First-principles data

Within r²SCAN+U, NiMnO2F2 (space group P2/c) (at T = 300 K) is found to have a heat-carrier mean free path (median) of 41 nm, a median group velocity of heat-carrying phonons of 3.6 km/s and a median lifetime of heat-carrying phonons of 9.8 ps. Within DFT (r2SCAN), LaW2Ge2C (space group P4/mmm) is found to have an a of 4.250 Å, a unit-cell edge length c of 5.643 Å, a mass density of 10.82 g cm⁻³, a mean nearest-neighbour distance of 2.368 Å and an average distance from Ge to its 5 nearest neighbors of 2.614 Å. Sr2Zn3In (space group Cm) was studied in DFT (r2SCAN) (remark: metallic, and in good metals electrons carry most of the heat), where its B/G ratio equals 1.64, its longitudinal wave velocity equals 3.58 km/s, its shear wave velocity equals 2.07 km/s, its average speed of sound equals 2.30 km/s, its θ_Debye equals 234 K and its minimal lattice thermal conductivity (k_min) equals 0.50 W/m-K. Within DFT (r2SCAN), BaRhZnIn2 (space group P4/mmm) is found to have an abs. cross section per particle volume (small sphere in water, 400–700 nm) of 14 μm²/μm³ and an abs. cross section per particle volume (small sphere in water, 700–1350 nm) of 4.5 μm²/μm³. a (110)-oriented BaTiOF4 surface (space group Pbcm) (top layer F, then Ba, from the bulk band edges) was studied in DFT (r2SCAN), where its E_vac − E_CBM equals 3.2 eV. Ba2Zn2AsPO (space group Cm) was studied in DFT (r2SCAN), where its electron-phonon contribution to the band gap temperature coefficient at room temperature (fixed lattice) equals -0.20 meV/K, its zero-point vibrational correction to the bandgap without lattice expansion equals -84 meV and its fixed-lattice el-ph ΔE_g(300 K) including ZPR equals -117 meV. Ba3Ir2Zn (space group P21/c) was studied in DFT (r2SCAN), where its ΔE_f equals -0.3 eV per atom. Within DFT (r2SCAN), SrMg2Pd (space group Cmcm) is found to have a density of states at the Fermi energy of 0.60 per eV per atom. N on O's site in β-Sr2SiO4 (space group P21/c) (site 4e at 0.29 0.0 0.57, in the growth that favours it most) was studied in r²SCAN with HSE06 band edges, where its defect formation energy ΔH_D,q (q = +3, E_F = E_V) equals -1.77 eV, its defect formation energy ΔH_D,q (q = +2, E_F = E_V) equals -1.31 eV, its defect formation energy ΔH_D,q (q = 0, E_F = E_V) equals 1.73 eV and its defect formation energy ΔH_D,q (q = -1, E_F = E_V) equals 4.71 eV. Within DFT (r2SCAN), LuTc4Ge2 (space group Cmmm) is found to have an ε_2^inter(0.5 eV) of 54, an ε_2^inter(0.75 eV) of 38, an ε_2^inter(1 eV) of 15, an ε_2^inter(1.25 eV) of 16, an ε_2^inter(1.5 eV) of 23 and an ε_2^inter(2 eV) of 19. Pd2Cu3Ga8 (space group Cmmm) was studied in DFT (r2SCAN), where its atomic volume equals 16 A^3/atom. As measured, Mn3Si2Te6 (P-31c) has a thermal conductivity of 1.76 W/(m K) (in the basal plane, 300 K, PPMS four-probe thermal transport). Within r²SCAN+rVV10, Mn3Si2Te6 (space group P-31c) (at 300 K) is found to have a κ_L of 1.3 W/m-K, a κ_lat without phonon-isotope scattering of 1.4 W/m-K, a lattice thermal conductivity at a grain size of 100 nm of 1.0 W/m-K, a phononic thermal diffusivity of 0.94 mm²/s, a constant-volume volumetric heat capacity ρc_v of 1.43 MJ/(m³ K) and a heat-capacity-weighted relative anharmonic linewidth (% of phonon frequency) of 2.5. Within r²SCAN+U, SnVO4 (space group Cmmm) (at T = 600 K) is found to have a frequency at 50% cumulative lattice thermal conductivity for 100 nm grains of 144 cm-1 and a frequency at 90% cumulative lattice thermal conductivity for 100 nm grains of 353 cm-1. Within r²SCAN shifted to the HSE06 gap, GaMo3S6 (space group Imm2) is found to have a theoretical E_onset − E_g of 0.22 eV, an energy at which direct absorption first reaches 10 per micrometre of 2.45 eV, a direct optical absorption coefficient α at λ = 589 nm of 7.4 per μm and an ideal solar cell efficiency for a 0.5 μm thick absorber with direct absorption only of 21.9 %. CaTa4O8 (space group Cm) was studied in DFT (r2SCAN), where its theoretical band-gap energy (incl. SOC) equals 0.00 eV. A S-on-Se antisite (S_Se) in ordered CuBSe0.5S1.5 (space group C2) (under the most favorable growth conditions for the defect) was studied in r²SCAN with HSE06 band edges (remark: Its formation energy is below zero at every Fermi level, so either the crystal takes up this defect in bulk, or a competing phase that would limit it isn't listed), where its E_form (E_F at midgap) equals -0.11 eV.